formula  symmetry  system  functional  remark  result  experimental value
Cd2Hg3S6Zn  P3m1  -  B1WC  -  calculated minimum direct band gap 1.153 eV  -
WMoSSe3  P21/m  sheet, 2 layers  r²SCAN+D3(BJ)  -  calculated minimum direct band gap 1.663 eV  -
GeLi2O4Rb2  C2/m  -  DD-RSH-CAM  -  calculated minimum direct band gap 6.514 eV  -
CdMg2O4Zn  P3m1  -1.2% biaxial strain in the (0001) plane  HISS  -  calculated minimum direct band gap 3.009 eV; harmonic mean of the directional hole effective masses 1.324 mₑ  -
CuO6Sc3  P-1  -1.5% biaxial strain in the (010) plane  DFT-HSE06  -  calculated minimum direct band gap 2.427 eV  -
Pt3S5Te  Cm  -  HSE06+D3(BJ)  doubtful  calculated minimum direct band gap 0.341 eV  -
AlB2P3  P3m1  +1.5% uniaxial strain along [0001]  DFT-HSE06  -  calculated minimum direct band gap 2.176 eV; strain energy 3.177 meV/atom; σ (uniaxial, tension positive) 4.766 GPa  -
KSScSe  R3m  -  DFT-HSE06  -  calculated minimum direct band gap 3.296 eV  -
Sr3Ti2SnO9  P-3m1  -1.2% uniaxial strain along [11-20]  DFT-PBEsol  -  calculated minimum direct band gap 2.720 eV  -
lanthanum yttrium oxide  P2_1/m  -  DFT (LDA)  -  calculated minimum direct band gap 4.102 eV  -
In2BN3  P3m1  -  DFT-PBEsol  -  calculated minimum direct band gap 0.224 eV  -
LaLuSe3  Pnma  -  DFT-HSE06  -  calculated minimum direct band gap 2.935 eV  -
zincblende magnesium telluride  -  -2% biaxial strain in the (111) plane  LMBJ  -  calculated minimum direct band gap 3.440 eV  unstrained MgTe (F-43m): band gap 3.6 eV
Be2SSe4Zn3  R3m  -  r²SCAN0  -  calculated minimum direct band gap 4.107 eV  -
AgScTeS  I212121  -  HSE03  -  calculated minimum direct band gap 2.057 eV  -
AgBr6Ca2Li  R3  +1.5% uniaxial strain along [1-100]  sX-LDA  -  calculated minimum direct band gap 4.399 eV  -
S2Sc2Te  Immm  -  M11-L  -  calculated minimum direct band gap 1.648 eV  -
C3Ge3Si4Sn2  Pmm2  +2% biaxial strain in the (010) plane  DFT-HSE06  -  calculated minimum direct band gap 0.621 eV  -
rhombohedral perovskite AlBiO3  -  +2.25% shear strain between [1-100] and [11-20]  DFT-HSE06  -  calculated minimum direct band gap 4.019 eV  -
InGa2AlAs4  I-4  -  GW (G0W0@PBEsol)  -  calculated minimum direct band gap 1.331 eV  -
O4SnZr  Cmmm  -  optB88-vdW  -  calculated minimum direct band gap 2.062 eV  -
AlInN4Sc2  Pm  +2% uniaxial strain along [010], other dimensions held  DFT-r2SCAN  -  calculated minimum direct band gap 2.467 eV  -
Mg3Nb2O8  C2/m  -  DFT-PBEsol  -  calculated minimum direct band gap 4.482 eV  -
In3Ru  P4_2/mnm  +1% biaxial strain in the (110) plane  DFT-HSE06  -  calculated minimum direct band gap 1.023 eV; strain energy 2.084 meV/atom; mean in-plane stress (negative in compression) 1.792 GPa  -